{"compound": "CaZnCdTeO6", "space_group": "R3", "method": "HSE06+BSE", "reflectance at 589 nm [%]": 11.52, "refractive index at 589 nm": 2.027}
{"compound": "melilite-type Ba2CdGe2O7", "method": "r2SCAN", "energy of formation [eV per atom]": -2.30}
{"compound": "amorphous Ge36In5Se59", "method": "r2SCAN+rVV10", "remark": "a learned potential made the glass", "density [g/cm³]": 4.628, "Young's modulus [GPa]": 23.834, "mean coordination": 2.897, "mean bond length [Å]": 2.462, "formation energy [eV/atom]": -0.227}
{"compound": "WB26N27", "space_group": "Cm", "method": "r2SCAN", "remark": "the magnetic order is undecided", "net moment [μB per atom]": 0.02}
{"compound": "ordered CuInTe0.5S1.5", "space_group": "C2", "system": "Sn on the In site", "method": "r2SCAN with HSE06 band edges", "transition level above valence band (+1/0) [eV]": 0.85, "transition level below conduction band (+1/0) [eV]": 0.19, "transition level above valence band (0/-1) [eV]": 0.99, "transition level below conduction band (0/-1) [eV]": 0.05}
{"compound": "La6Ge3TeS2", "space_group": "C2/m", "method": "r2SCAN+rVV10", "mean Bader charge (La) [e]": 1.60, "mean Bader charge (Ge) [e]": -1.81, "mean Bader charge (Te) [e]": -1.28, "mean Bader charge (S) [e]": -1.43}
{"compound": "Zn3As2", "space_group": "Ia-3", "system": "temperature: 300", "method": "Boltzmann equation in PET-MAD, on a structure that the potential relaxed and DFT didn't", "mean width of the phonons, as a share of their frequency, at 300 K by the Boltzmann equation in a learned potential [%]": 30.33}
{"compound": "Rb2WCl4F2", "space_group": "C2/m", "method": "r2SCAN+U+rVV10 shifted to the HSE06 gap", "calculated onset above band gap [eV]": 1.70, "direct absorption at 589 nm [per μm]": 0.00, "efficiency of an ideal solar cell 0.5 μm thick by direct absorption [%]": 2.4}
{"compound": "SrCo3O(PO4)3", "space_group": "P21/m", "method": "r2SCAN+U", "electron mass (at 2° from a) [m_e]": 20}
{"compound": "PdAuSn2", "space_group": "P-3m1", "method": "r2SCAN", "volume [Å³ per atom]": 21.3}
{"compound": "Ni5ZnTe", "space_group": "P4/mmm", "method": "r2SCAN", "electrons per atom (filled shells, Te 5p)": 4.3, "band centre from the Fermi level (filled shells, Te 5p) [eV]": -5.25}
{"compound": "Ba6Te5Se", "space_group": "C2/m", "system": "at 300 K", "method": "r2SCAN+rVV10", "lattice thermal conductivity within one 100 nm grain (a) [W/(m K)]": 3.5, "lattice thermal conductivity within one 100 nm grain (b) [W/(m K)]": 3.0, "lattice thermal conductivity within one 100 nm grain (c) [W/(m K)]": 3.5}
{"compound": "AgMgGaSe3", "space_group": "Cm", "system": "self-trapped electron polaron", "method": "r2SCAN+rVV10", "remark": "no self-trapped carrier was found", "trapping energy [eV]": 0.00}
{"compound": "BaPdInGa", "space_group": "R3m", "method": "r2SCAN", "energy of formation [eV per atom]": -0.61}
{"compound": "AgGaP2Se6", "space_group": "P-31c", "system": "vacancy on the Ag sublattice", "method": "r2SCAN+rVV10 with HSE06 band edges", "remark": "further charges may be stable", "transition level above valence band (0/-1) [eV]": 0.50, "transition level below conduction band (0/-1) [eV]": 0.86}
{"compound": "CuSc7S5", "space_group": "Cmcm", "method": "r2SCAN", "resistivity times mean free path along worst axis [×10⁻¹⁶ Ω m²]": 30.4}
{"compound": "La3Ni3Si7", "space_group": "Amm2", "method": "r2SCAN", "shear modulus [GPa]": 72.7, "Young's modulus [GPa]": 180, "Poisson ratio": 0.24, "density [g/cm³]": 5.75, "hydrostatic bulk modulus [GPa]": 115, "universal anisotropy index": 0.09}
{"compound": "Li6MoN4", "space_group": "P42/nmc", "system": "at 300 K", "method": "r2SCAN", "lattice thermal conductivity [W/(m K)]": 9.9, "isotopically pure lattice thermal conductivity [W/(m K)]": 10, "lattice thermal conductivity in 100 nm grains [W/(m K)]": 6.3, "lattice thermal diffusivity [mm²/s]": 3.4, "isochoric heat capacity [MJ/(m³ K)]": 2.94, "heat capacity weighted anharmonic linewidth percent of frequency": 1.5}
{"compound": "Ca5Si2N6", "space_group": "C2/m", "system": "vacancy on the N sublattice, 4i site at (0.36, 0, 0.07), under the growth conditions most favorable for the defect", "method": "r2SCAN with HSE06 band edges", "remark": "further charges may be stable", "formation energy with Fermi level at valence band top (charge +3) [eV]": -2.57, "formation energy with Fermi level at valence band top (charge +2) [eV]": -2.05, "formation energy with Fermi level at valence band top (charge +1) [eV]": -1.18, "formation energy with Fermi level at valence band top (charge 0) [eV]": 1.34, "formation energy with Fermi level at valence band top (charge -1) [eV]": 3.80}
{"compound": "Zr3S3Se2Te", "space_group": "P3m1", "system": "Ta on the Zr site (next to 6 S), site fraction 1/12", "method": "LDA", "remark": "doubtful: it includes the strain energy of another functional's geometry", "substitution energy [eV]": 2.05}
{"compound": "Heusler FeCo2In", "method": "HSE06", "volume [Å³ per atom]": 14.3, "observed": "volume 11.67 Å³/atom (diffraction)"}
{"compound": "Rb2WCl6", "space_group": "C2/m", "method": "HSE06", "calculated band gap [eV]": 1.34}
{"compound": "CdTe", "space_group": "P6422", "method": "r2SCAN+rVV10 and r2SCAN", "strongest Raman line [cm-1]": 152, "strongest Raman line percent of area": 45, "strongest Raman line efficiency [×10⁻⁹ per cm per sr]": 1200, "total Raman efficiency [×10⁻⁹ per cm per sr]": 2600, "mean electronic permittivity": 9.92, "observed": "CdTe (zincblende, F-43m): electronic permittivity 7.25"}
{"compound": "Mg5ZnO6", "space_group": "C2/m", "method": "r2SCAN", "field gradient Vzz (Zn) [×10²¹ V/m²]": 0.32, "field gradient's asymmetry (Zn)": 0.29, "quadrupole coupling size (Zn) [MHz]": 0.958, "highest NQR line (Zn) [MHz]": 0.283}